Calculated properties

alpha-AlF3, point defect S_F; r2SCAN with HSE06 band edges (remark: further charges may be stable); (+/0) donor level above the valence band: 3.67 eV; donor ionization energy (+/0): 6.84 eV
hexagonal BeO (10-10)/tetragonal GeO2 (101) interface; r2SCAN+rVV10; work of separation (WoS): 1.92 J m-2; shortest film–substrate distance: 1.59 Å; interface dipole barrier: -0.505 eV
rhombohedral Bi2GeTe4 (0001)/trigonal SrMg2As2 (0001) stack; r2SCAN+rVV10 with HSE06 band edges; valence band lineup (Bi2GeTe4 measured from SrMg2As2): -0.648 eV; conduction band lineup (Bi2GeTe4 measured from SrMg2As2): -2.16 eV
O4Se3Sm4 (space group Amm2); HSE06 hybrid DFT (remark: 4f levels left out); calculated Eg^dir: 2.17 eV; calculated band gap with SOC: 2.12 eV; vs observed: optical gap = 1.9 eV (roughly, at an unstated temperature, by diffuse reflectance), band gap = 1.9 eV (diffuse reflectance)
Pd-Au-Sn compound Pd2AuSn4 (space group C2/m); r2SCAN meta-GGA; interband ε2 at 0.5 eV: 67; interband ε2 at 0.75 eV: 47; interband ε2 at 1 eV: 38; interband ε2 at 1.25 eV: 35; interband ε2 at 1.5 eV: 32; interband ε2 at 2 eV: 24
a-In0.6Sn0.35Ga0.05O1.68; r2SCAN+rVV10 (remark: a learned potential made the glass); volumetric mass density: 6.635 g/cc; Young's modulus (Y): 114.658 GPa; average number of nearest neighbors per cation: 5.658; bond length (mean): 2.112 Å; formation energy E_f: -1.785 eV atom⁻¹
orthorhombic Pd2B (110)/hexagonal Al4SiC4 (10-10) interface; r2SCAN+rVV10; shortest film–substrate distance: 1.51 Å; interface dipole barrier: 0.32 eV
Zn2Sn3O8 (space group C2/m); r2SCAN meta-GGA; RMS atomic displacement (O, a axis, 298 K): 0.083 Å; b-axis RMS displacement of O at 298 K: 0.076 Å; 298 K rms displacement ⟨u_c²⟩^(1/2) of oxygen atoms: 0.074 Å